DFT results

AgNi2Ga (P4/mmm); optB88-vdW (remark: without LO-TO splitting); top optical phonon 245 cm⁻¹
BaLaGaO<sub>4</sub> (P2<sub>1</sub>2<sub>1</sub>2<sub>1</sub>); r2SCAN (remark: without LO-TO splitting); top optical phonon 699 cm⁻¹
GaAl4N2P3 (I-4m2), -3.6% biaxial strain in the (001) plane; r2SCAN (remark: without LO-TO splitting); top optical phonon 653 cm⁻¹
BaAg2Te2 (Pnma); r2SCAN+rVV10 (remark: without LO-TO splitting); top optical phonon 149 cm⁻¹
Cu<sub>2</sub>HgSiS<sub>4</sub> (I-42m); r2SCAN (remark: without LO-TO splitting); top optical phonon 504 cm⁻¹
AlGa3N2As2 (P3m1); HSE06 (remark: without LO-TO splitting); top optical phonon 655 cm⁻¹
UCs4Se5 (No. 79); r2SCAN+rVV10 (remark: without LO-TO splitting); top optical phonon 214 cm⁻¹
tetragonal BaTiO<sub>3</sub>, -1.6% equibiaxial strain in (110); SOGGA (remark: without LO-TO splitting); top optical phonon 498 cm⁻¹ [experiment: unstrained BaTiO3 (P4mm): highest zone-centre phonon = 515 cm⁻¹ (single crystal, Raman)]
Rb<sub>2</sub>AuCuSe<sub>2</sub> (C2/m), +2% uniaxial strain parallel to [100]; PBEsol (remark: without LO-TO splitting); top optical phonon 313 cm⁻¹
MgTiSiO<sub>5</sub> (Cc); r2SCAN (remark: without LO-TO splitting); top optical phonon 1009 cm⁻¹
Al2SeSBr2 (P-1), on the lattice of Al2SeSCl2; HSE06+D3 (remark: without LO-TO splitting); top optical phonon 506 cm⁻¹
CuBaF<sub>3</sub> (Pm-3m); PBEsol (remark: without LO-TO splitting); top optical phonon 374 cm⁻¹
Na<sub>2</sub>CoCl<sub>4</sub> (Pnma); r2SCAN+U (remark: without LO-TO splitting); top optical phonon 321 cm⁻¹
FeSn(PO<sub>4</sub>)<sub>2</sub> (P2<sub>1</sub>/m); r2SCAN+U (remark: without LO-TO splitting); top optical phonon 1245 cm⁻¹
B1 TaC, +3% [111] uniaxial strain, lateral dimensions fixed; PET-MAD-S 1.6 (machine-learned potential) (remark: without LO-TO splitting); top optical phonon 486 cm⁻¹
Sr5CaTe6 (C2/m); r2SCAN+rVV10 (remark: without LO-TO splitting); top optical phonon 169 cm⁻¹
BiSeBr (P2<sub>1</sub>/m); r2SCAN+D3(BJ) (remark: without LO-TO splitting); top optical phonon 183 cm⁻¹ [experiment: BiSeBr (Pnma): highest zone-centre phonon = 180 cm⁻¹ (film, Raman)]
CaLa2ThN4 (I4/mmm); PBEsol (remark: without LO-TO splitting); top optical phonon 428 cm⁻¹
Fe<sub>2</sub>Pd<sub>5</sub> (C2/c); MACE-MPA-0 (machine-learned potential) (remark: without LO-TO splitting); top optical phonon 217 cm⁻¹
Ga3Sb3Te4Se2 (P-1), on the lattice of Ga3Bi3Te4Se2; r2SCAN (remark: without LO-TO splitting); top optical phonon 137 cm⁻¹
CuAgGa<sub>2</sub>Br<sub>8</sub> (C2), external pressure of 1.5 GPa; PBEsol (remark: without LO-TO splitting); top optical phonon 276 cm⁻¹
Li2MnF5 (C2/c); r2SCAN+U (remark: without LO-TO splitting); top optical phonon 603 cm⁻¹
MgIn<sub>2</sub>GeN<sub>4</sub> (I-42m); r2SCAN (remark: without LO-TO splitting); top optical phonon 695 cm⁻¹
L21 Au<sub>2</sub>TiIn; r2SCAN (remark: has imaginary modes; without LO-TO splitting); top optical phonon 149 cm⁻¹